| compound | space group | system | functional | remark | result | expt. |
|---|---|---|---|---|---|---|
| L12 MnPt3 | - | Mg_Pt, 1 of 24 replaced | HSE06 | doubtful: it includes the strain energy of another functional's geometry | substitution energy -1.01 eV | - |
| MgZnSSe | Pm, #6 | (001) in-plane biaxial strain of +0.8% | GW (G₀W₀@r²SCAN) | - | calculated smallest direct gap 3.644 eV | - |
| Sr2Bi4Sb | Fmmm, #69 | - | r²SCAN+rVV10 | - | mean Bader charge (Sr) 1.37 e; mean Bader charge (Bi) -0.52 e; mean Bader charge (Sb) -0.65 e | - |
| Zr3Ru4In | R-3m, #166 | - | r2SCAN | - | resistivity times mean free path along worst axis 17.2 ×10⁻¹⁶ Ω m² | - |
| Fm-3m SrO (100)/P-4m2 HgCdTe2 (100) [zincblende (110)] heterojunction | - | - | r²SCAN+rVV10 with HSE06 band edges | - | valence offset (film less substrate) -1.60 eV; conduction offset (film less substrate) 2.74 eV | - |
| AgSb3O6 | P2/m, #10 | - | HSE06 | - | volume 15.7 Å³/atom | - |
| Ir2P | Fm-3m, #225 | (210)-oriented surface | PBEsol | - | work function 5.37 eV | - |
| Pt3Zn2 | - | film with its surfaces parallel to the (0001) planes, ~11 Å thick ({111} of the parent cubic lattice) | PBEsol | - | density of states within about 0.2 eV of the Fermi level 0.500 states/eV per atom | - |
| Rb3CuBr5 | Ibam | - | r²SCAN+rVV10 | - | mean electron mass 15.00 m_e | - |
| LaNiIr | C2/m, #12 | - | r2SCAN | - | field gradient Vzz (La) -13.6 ×10²¹ V/m²; field gradient's asymmetry (La) 0.54; quadrupole coupling size (La) 67.6 MHz; highest NQR line (La) 14.0 MHz; field gradient Vzz (Ni) 4.06 ×10²¹ V/m²; field gradient's asymmetry (Ni) 0.91 | - |
| amorphous Si69Al24Sc7 oxynitride with 33% N | - | - | r2SCAN | a learned potential made the glass | formation energy -2.308 eV/atom | - |
| Ti2Ga | P63/mmc | - | PBE+D3 | - | energy of formation -0.44 eV/atom | formation enthalpy -117 kJ/mol, or -0.4042 eV/atom (powder, 298 K, direct synthesis calorimetry) |
| CuMoTeO6 | P-421m | - | r²SCAN+U+rVV10 | - | mean spins with what they induce (Cu) 1 μB | - |
| a-Si0.5K0.3B0.12P0.08O1.53 | - | - | r2SCAN | a learned potential made the glass | static dielectric constant 5.64 | - |
| Cs3GaTe4 | Imm2 | - | r²SCAN+rVV10 | - | unscreened plasma energy of free electrons 2.30 eV; least unscreened plasma energy over polarisations 0.33 eV; lowest plasmon 8.95 eV; sunlight absorbed by an opaque piece 75 %; daylight through a 10 nm film 86 %; width of hyperbolic range 1.05 eV | - |
| In2SnAs3 | Imm2, #44 | - | r²SCAN+rVV10 | - | electrons per atom (filled shells, As 4s) 1.6; band centre from the Fermi level (filled shells, As 4s) -11.65 eV; electrons per atom (filled shells, As 4p) 3.7; band centre from the Fermi level (filled shells, As 4p) -3.72 eV | - |